Calculated properties

Calculations on ordered In₀.₆Al₀.₄P (R3̄m, rhombohedral) with r²SCAN yield a mean atomic volume of 18.8 A^3/atom. Calculations on ordered TaSnS₃.₅Se₀.₅ (P3m1, trigonal) with HSE06+D3(BJ) yield a mean atomic volume of 20.1 A^3/atom. Calculations on V₂SiC (P6₃/mmc, hexagonal) with r²SCAN yield a mean atomic volume of 11.2 A^3/atom. Calculations on VTlF₂ (R3̄m, rhombohedral) with PBEsol yield a mean atomic volume of 19.2 A^3/atom. Calculations on Zr₅Au₃S (P6₃/mcm, hexagonal) with r²SCAN yield a mean atomic volume of 19.6 A^3/atom. With r²SCAN, we obtain for Mg₇Zn₂Al₂ (C2/m, monoclinic) a mean atomic volume of 19.6 A^3/atom. Calculations on BaGa₅Si₃ (Cm, monoclinic) with r²SCAN yield a mean atomic volume of 21.1 A^3/atom. With r²SCAN, we obtain for Sn₂PbSi (P3m1, trigonal) (pressure: 1.5 GPa) a mean atomic volume of 31.5 A^3/atom. Calculations on K6HgSe4 (P63mc) with r²SCAN+rVV10 yield a mean atomic volume of 32.9 A^3/atom. Calculations on Ba2CuMoO6 (C2) with r²SCAN+U yield a mean atomic volume of 13.9 A^3/atom. With r²SCAN+U, we obtain for GdY3Fe4O12 (Pm) a mean atomic volume of 11.4 A^3/atom. Calculations on Cu₂Si (Immm, orthorhombic) with r²SCAN yield a mean atomic volume of 12.0 A^3/atom. With PBEsol, we obtain for BaSrMgWO6 (F-43m) a mean atomic volume of 12.7 A^3/atom. With r²SCAN, we obtain for ZnSb₂O(PO₄)₂ (P2₁2₁2₁, orthorhombic) a mean atomic volume of 14.7 A^3/atom. With PBEsol, we obtain for YPd2Al (P63/mmc) (at 6 GPa) a mean atomic volume of 17.4 A^3/atom. Calculations on BiPO₄ (I4₁/amd, tetragonal) with r²SCAN yield a mean atomic volume of 13.1 A^3/atom. Measurements on BiPO4 (P21/m) find a volume of 13.44 Å³/atom (diffraction). Calculations on CoNi₆Sn (P6̄m2, hexagonal) with r²SCAN yield a mean atomic volume of 11.6 A^3/atom. With r²SCAN, we obtain for K3Na(SO3)2 (P-3m1) a mean atomic volume of 16.2 A^3/atom. With HSE06, we obtain for RbCuZrSeS₂ (Cmcm, orthorhombic) a mean atomic volume of 24.2 A^3/atom. Calculations on NaAlGe2Se2 (R3m) with r²SCAN+rVV10 yield a mean atomic volume of 24.4 A^3/atom. Calculations on La₆CoAg₂N (P2₁/c, monoclinic) with r²SCAN yield a mean atomic volume of 27.8 A^3/atom. Calculations on YZnSbO (P4/nmm) with r²SCAN yield a mean atomic volume of 19.5 A^3/atom. With PBEsol, we obtain for ZrTiMoN3 (Imm2) a mean atomic volume of 10.3 A^3/atom. With r²SCAN, we obtain for Zr₂NbVC₂N₂ (Pmm2, orthorhombic) (superlattice period 1 + 1) a mean atomic volume of 11.2 A^3/atom.